With r2SCAN meta-GGA, we obtain for CsCl-type InLa in Pm-3m (on the lattice of MgLa) a B0 of 49 GPa.
Calculations on IrMoPtW in #47 with PET-OMat-S (machine-learned potential) yield a B0 of 288 GPa.
Calculations on PtTb2Zn in #11 with r2SCAN meta-GGA yield a B0 of 81 GPa.
Calculations on MoCu2Al in P4/mmm with SevenNet-l3i5 (machine-learned potential) yield a B0 of 145 GPa.
Calculations on GaNiS7Y3 in #173 with r2SCAN meta-GGA yield a B0 of 67 GPa.
Calculations on AuInS3Sn in #63 with r2SCAN meta-GGA yield a B0 of 49 GPa.
Calculations on Cu2FeGeS4 in Pmn21 with r2SCAN meta-GGA yield a B0 of 81 GPa.
Calculations on GeInS5Sr2 in #36 with r2SCAN meta-GGA yield a B0 of 48 GPa.
With r2SCAN meta-GGA, we obtain for HoLi3Sb2 in #164 a B0 of 47 GPa.
With DFT (PBEsol), we obtain for Li4SSe in R-3m a B0 of 38 GPa.
Calculations on Ga3Pt2RuSc3 in #189 with r2SCAN meta-GGA yield a B0 of 137 GPa.
With PBE0, we obtain for zircon-type CeO4V a B0 of 118 GPa. Experiment gives it a bulk modulus of 125 GPa (zircon, powder, 300 K, high-pressure synchrotron XRD).
Calculations on IrTa2Ti3 in #166 with HSE06 hybrid DFT yield a B0 of 195 GPa.
With r2SCAN meta-GGA, we obtain for C2S3Sc6Se in #12 a B0 of 112 GPa.
Calculations on C14 YOs2 in P63/mmc with r2SCAN meta-GGA yield a B0 of 225 GPa.
With MACE-MPA-0 (machine-learned potential), we obtain for AgRh2Y3 in #123 a B0 of 81 GPa.
With r2SCAN meta-GGA, we obtain for Ag6F12Se in #148 a B0 of 61 GPa.
Calculations on Mg5Rh6Zn in Immm with r2SCAN meta-GGA yield a B0 of 136 GPa.
With r²SCAN+rVV10, we obtain for Ba2BiInS5 in #36 a B0 of 46 GPa.
Calculations on TiMoB2 in Amm2 with r2SCAN meta-GGA yield a B0 of 276 GPa.
Calculations on CoNi4Pt3 in P4/mmm with r2SCAN meta-GGA yield a B0 of 230 GPa.
Calculations on Ca2HfSb4Zr in #10 with r²SCAN+rVV10 yield a B0 of 61 GPa.
With r2SCAN meta-GGA, we obtain for La3YNi8 in R3m a B0 of 114 GPa.
With r²SCAN+rVV10, we obtain for ordered Sn0.125Ge0.75Si0.125 in #111 a B0 of 71 GPa.
Calculations on Ni(H2PO4)2·2H2O in #14 with r²SCAN+U+rVV10 yield a B0 of 56 GPa.
Calculations on CuSe3Br in Pmna with PBE0, Reuss's bound, as under hydrostatic pressure yield a B0 of 13 GPa.
With r2SCAN meta-GGA, we obtain for AsNbSc in #129 a B0 of 132 GPa.
Calculations on Ge2LaNi3 in #194 with r2SCAN meta-GGA yield a B0 of 126 GPa.
With HSE06+D3(BJ), we obtain for AsBrSe in #11 a B0 of 26 GPa.
With r2SCAN meta-GGA, we obtain for S6SbSc2Tl3 in #12 a B0 of 53 GPa.
Calculations on N4Sc3Ti in #65 with r2SCAN meta-GGA yield a B0 of 234 GPa.
Calculations on CuAlSiSe4 in I-4 with PET-MAD-S 1.6 (machine-learned potential) yield a B0 of 45 GPa.